First-principles data

According to r2SCAN meta-GGA, Ag₂YAl (Fm3̄m, cubic) has a volume per atom of 20 Å3/atom. At the r2SCAN+rVV10 level, ZrAg₂Cs₂Te₄ (C222, orthorhombic) shows a volume per atom of 36 Å3/atom. When ZrAg2Cs2Te4 (C222) is measured, the volume is 35.74 Å³/atom (diffraction).